Q: What does HSE06 give for GaAl2N3 (space group P-3m1)?
A: The calculated band gap is 4.3 eV.
In experiments on GaAl2N3 (alloy, P63mc), the band gap is 4.87 eV (film, optical transmittance and reflectance).

Q: What does r2SCAN give for KNa2LaI6 (space group R3) (+1.5% biaxial strain in the (0001) plane)?
A: The strain normal to the (0001) plane is -1.547 %.

Q: What does r2SCAN give for HfTi4Mn (space group C2/m)?
A: The calculated band gap is 0.0 eV.

Q: What does r2SCAN give for Sb2(SO4)3 (space group R-3c)?
A: The energy above hull is 18 meV/atom, the cohesive energy is 4.19 eV/atom, the density is 3.50 g/cm³ and the formation energy with spin-orbit coupling is -1.360 eV/atom.
Experiment gives Sb2(SO4)3 (P21/c) a formation enthalpy of -574.2 kcal/mol (298 K).

Task: estimate the HSE06 result for Al3Si2O7(OH)3 (space group P-1).
Answer: calculated least direct gap 7.81 eV and calculated band gap with spin-orbit coupling 7.67 eV

Task: estimate the r2SCAN result for a (110)-oriented AgMg2GaS4 surface (space group I-42m) (terminated by S over 2 Mg and, on the other side, terminated by AgGaS2 over S).
Answer: mean surface energy 0.59 J/m², filled surface states above valence top 0.19 eV and mean tensile surface stress averaged over directions 0.2 N/m

Q: What does r2SCAN+U give for LiFeInF6 (space group P4_2nm)?
A: The mean Bader basin volume (Li) is 3.1 Å³, the mean Bader basin volume (Fe) is 9.7 Å³, the mean Bader basin volume (In) is 11.2 Å³ and the mean Bader basin volume (F) is 14.3 Å³.

Task: estimate the N12 result for a (11-20)-oriented LiBa2AgP2 surface (space group P-6m2) (4.4 Å film).
Answer: calculated smallest direct gap 0.643 eV

Task: estimate the PBEsol result for Mn7Ir (space group I4/mmm) (remark: doubtful).
Answer: calculated band gap 0.0 eV

Q: What does r2SCAN+rVV10 give for SiO2(101) (P4_12_12) on monolayer MoS2 (remark: this method missed its lab check)?
A: The static permittivity of the film's bulk crystal along the normal is 4.01 and the electronic permittivity of the film's bulk crystal along the normal is 2.25.

Q: What does r2SCAN+rVV10 give for bcc W(110) on orthorhombic As2O5(110)?
A: The shortest distance across is 2.03 Å and the interface dipole is -0.138 eV.

Task: estimate the r2SCAN result for ordered Sr0.8Ca0.2F2 (space group I4/m) (at 600 K).
Answer: cubic forces at classical thermal displacements percent of harmonic 30, four phonon percent of heat carrying phonons scattering 13 and tunnelling percent of conductivity 24